Crystal & Symmetry & Case & Theory & Remark & Result & experimental value \\
\hline
Zr4CN & #65 & - & PET-OMAD-S (machine-learned potential) & - & volume per atom 16.1 A^3/atom & - \\
MgCoCr4O8 & #216 & - & r²SCAN+U & - & largest phonon frequency in the Brillouin zone 703 cm⁻¹; highest long-wavelength LO phonon frequency ω_LO 703 cm⁻¹; average phonon frequency ⟨ω⟩ 414 cm⁻¹; θ_D (from mean phonon frequency) 793 K; largest phonon DOS gap 33 cm⁻¹; ZPE 76.9 meV/atom & - \\
Co2NiRh5 & #139 & - & r2SCAN meta-GGA & - & cobalt electric field gradient (V_zz) 2.86 ×10²¹ V/m²; electric field gradient asymmetry η at the cobalt nucleus 0.87; magnitude of the Co quadrupole coupling constant 29.1 MHz; frequency of the uppermost Co NQR line 5.73 MHz; nickel electric field gradient (V_zz) 0.90 ×10²¹ V/m²; electric field gradient asymmetry η at the nickel nucleus 0.00 & - \\
Sr2SnS5 & P21212 & (041) surface, ending in S (out of SnS5) over Sr4S3, 2 S, SnS4 (out of SnS5) and Sn, from the bulk band edges & HSE06 hybrid DFT & - & E_vac − E_VBM 5.79 eV & - \\
(101)-oriented BaZn2P2 surface & #139 & half a layer of Ba termination above Zn, from the bulk band edges & r2SCAN meta-GGA & - & E_vac − E_VBM 2.47 eV & BaZn2P2 (I4/mmm): surface ionisation energy 4.9 eV (powder, photoelectron yield spectroscopy) \\
PoO2 & #225 & O self-interstitial (O_i), optimal growth conditions for forming the defect & r²SCAN with HSE06 band edges & further charges may be stable & defect formation energy at the valence band maximum (q = 0) 2.47 eV; defect formation energy at the valence band maximum (q = -1) 3.55 eV; defect formation energy at the valence band maximum (q = -2) 3.89 eV & - \\
Ba2Cu2SeSF2 & #99 & - & r2SCAN meta-GGA & - & Fröhlich coupling constant α for electrons 1.84; polaron binding energy for electrons 57 meV; m*_pol (electron) 0.68 mₑ; mean LO phonon frequency ω_LO 30 meV & - \\
AlICl6 & P21 & Ti on Al's site & r²SCAN+rVV10 with HSE06 band edges & - & ZPL energy for hole capture by the 0 charge state 1.75 eV; relaxation energy E_rel (hole capture, initial charge 0) 1.71 eV & - \\
NaICl2 & #194 & - & r2SCAN meta-GGA & - & static k value 7.2 & - \\
Al4CO4 & #36 & inner-shell 1s electrons of C atoms & HSE06 hybrid DFT & - & electron binding energy with the valence band edge E_v taken as zero 278.86 eV & - \\
C15H18O3S2 & Cc & - & r²SCAN with spin–orbit coupling & - & valence-band spin splitting 0.00 meV; spin splitting Δ_CB 0.00 meV & - \\
Al5N4 & #186 & - & r2SCAN meta-GGA & - & net magnetic moment μ 0.00 μ_B/atom & - \\
Ba3Sr & C2/m & (100) surface, 15.3 Å film & HSE06 hybrid DFT & - & calculated E_g 0.00 eV & - \\
CsCuS6 & #2 & - & r²SCAN+rVV10 & - & E above hull 6 meV/atom; cohesive energy E_c 3.34 eV atom⁻¹; theoretical density 3.26 g/cm^3 & - \\
film of orthorhombic BaPd(010) on cubic FeSi(100) & - & - & r²SCAN+rVV10 & - & smallest cross-interface atomic separation 2.72 Å; dipole-induced potential shift at the interface -2.49 eV & - \\
BSeF & #38 & in the unit cell of BSF & r²SCAN+D3(BJ) & without LO-TO splitting & top zone-centre optical mode 1361 cm⁻¹ & - \\